Calculated properties

| formula | space group | system | functional | remark | result | measured |
|---|---|---|---|---|---|---|
| cubic TmMg(110)/tetragonal AgInSe2(101) | - | - | r2SCAN+rVV10 with HSE06 band edges | this method failed a lab check: a barrier's change between two metals on one substrate; 4f levels left out | φBn 0.38 eV; φBp 0.50 eV | - |
| tetragonal calcium tungstate | - | +3% (100) biaxial strain, out-of-plane dimension fixed | PBEsol | - | harmonic mean of the directional hole effective masses 2.199 mₑ; strain-induced change in total energy 11.05 meV atom⁻¹; ⟨σ∥⟩ (tension positive) 4.728 GPa | - |
| skutterudite iridium triphosphide | Im-3 | Se_P center | r2SCAN with HSE06 band edges | - | unpaired electron number in the q = +1 state 0.00; unpaired electron number in the q = 0 state 1; unpaired electron number in the q = -1 state 0.00 | - |
| BiIn2MnS6 | P21/m | - | r2SCAN+rVV10 and PBEsol+U | - | ε(0) 24.4 | - |
| AlGaN2(0001) contacted by NiSb | - | - | r2SCAN with HSE06 band edges | this method failed its lab check | φBn 1.70 eV; φBp 2.48 eV | - |
| neodymium oxyhydride | P4/nmm | (201) facet, outermost layer H3O3, subsurface HO, from the bulk band edges | r2SCAN | 4f levels left out | surface electron affinity (EA) 2.94 eV | - |
| Bi2ClS4Sc | C2/m | at 1.5 GPa | HSE06 | - | theoretical direct band gap 2.875 eV | - |
| RbLiNd2Mo4O16 | C2/c | - | r2SCAN | - | average Bader charge of Rb 0.91 e; average Bader charge of Li 0.92 e; average Bader charge of Nd 2.32 e; average Bader charge of Mo 2.75 e; average Bader charge of O -1.09 e | - |
| AlCrIn2S6 | C2/c | - | r2SCAN | - | compression modulus 74 GPa | - |
| Lu5Pb3 | P63/mcm | - | r2SCAN | - | mean atomic volume 27.0 Å³/atom | - |
| cuprous oxide | Pn-3m | Zn_Cu–Zn_Cu | HSE06 | - | binding energy (positive = bound) for p-type limit, EF = Ev -0.36 eV; binding energy (positive = bound) for EF = Ev + Eg/2 0.15 eV; binding energy (positive = bound) for neutral defects 0.88 eV | - |
| Hg6S3Se2Te | R3m | - | Stillinger-Weber (force field) | without LO-TO splitting | highest phonon wavenumber at q = 0 (without LO–TO splitting) 338 cm-1 | - |
| N6Ta3Y | P21/m | - | r2SCAN | - | formation energy -1.38 eV atom⁻¹ | - |
| tin | P42/ncm | non-spin-polarized | r2SCAN+rVV10 | - | theoretical min. direct gap 0.35 eV | Sn (α (gray tin), Fd-3m): band gap 0.0 eV (zero-gap) |
| NbCr3Al2C2 | P3m1 | - | r2SCAN | - | a-axis length 2.905 Å; length of lattice vector c 12.97 Å; crystal density 5.729 g/cc; average nearest-neighbour interatomic distance 2.160 Å; minimum first-shell distance around C 1.945 Å; maximum distance from C to its first-shell neighbors 2.175 Å | - |
| CsTlPaBr6 | P-31c | - | r2SCAN+rVV10 | - | magnitude of the Pa spin magnetic moment with spin-orbit coupling 0.90 Bohr magnetons; total spin mag. moment incl. SO coupling 0.93 μB per formula unit | - |
| BrClN2Sr4 | R-3m | - | r2SCAN | - | mean atoms-in-molecules (AIM) basin volume for Sr 19.1 Å³; mean atoms-in-molecules (AIM) basin volume for N 22.9 Å³; mean atoms-in-molecules (AIM) basin volume for Br 36.2 Å³; mean atoms-in-molecules (AIM) basin volume for Cl 31.9 Å³ | - |
| chromium phosphide | Cmcm | - | r2SCAN | - | mean atomic volume 11.6 Å³/atom | CrP (Pnma): volume 12.47 Å³/atom (diffraction) |
| BaLaInS4 | P21/m | - | r2SCAN+rVV10 | - | size of the La NMR quadrupolar coupling CQ 56.9 MHz; frequency of the uppermost La NQR line 10.9 MHz; indium electric field gradient (Vzz) -4.76 ×10²¹ V/m²; EFG asymmetry parameter η at the In site 0.86; size of the In NMR quadrupolar coupling CQ 88.8 MHz; frequency of the uppermost In NQR line 13.9 MHz | - |
| C14H32Gd2O28 | P-1 | - | r2SCAN+rVV10 | - | mean atoms-in-molecules (AIM) basin volume for Gd 13.6 Å³; mean atoms-in-molecules (AIM) basin volume for H 2.9 Å³; mean atoms-in-molecules (AIM) basin volume for C 5.5 Å³; mean atoms-in-molecules (AIM) basin volume for O 15.8 Å³ | - |
| Ag2F8Zn | P21/c | - | r2SCAN | - | effective electron mass at 29° to the [101] direction 0.71 mₑ; effective electron mass at 9° to the [10−1] direction 1.6 mₑ | - |
| Ga3Sc4Sn | Imm2 | - | r2SCAN | - | L* value 73; redness (a*) 5; CIE b* 6; chroma (C*ab) 8 | - |
| AuInCr4S8 | F-43m | neutral In-on-Cr antisite, 28-atom cell, from the pure elements | PBEsol | - | ΔEf 0.71 eV | - |
| face-centered cubic Au(111)/t-HfO2(100), coincidence cell 4 | - | - | r2SCAN+rVV10 with HSE06 band edges | this method failed a lab check: a barrier's change between two metals on one substrate | φBn 3.38 eV; φBp 2.93 eV | Au on HfO2: Schottky barrier for electrons 3.7 eV (ALD film on (100) Si, internal photoemission) |